Calculated properties

When the Y-Ag-In compound Y2AgIn in P4/mmm is calculated with r²SCAN, the energy above the ground-state hull is 12 meV/atom, the cohesive energy per atom is 3.86 eV per atom, the total DOS at the Fermi energy is 0.63 per eV per atom, the γ_band is 5.92 mJ/(mol K²) and the density is 6.58 g/cm3.

We ran PBEsol+DMFT on delafossite PdCoO2 (under uniaxial strain of +1.5% in the [1-100] direction, other dimensions fixed) and found that its Sommerfeld coefficient is 1.404 mJ/(mol K²). When unstrained PdCoO2 (R-3m) is measured, the Sommerfeld coefficient is 1.28 mJ/(mol K²).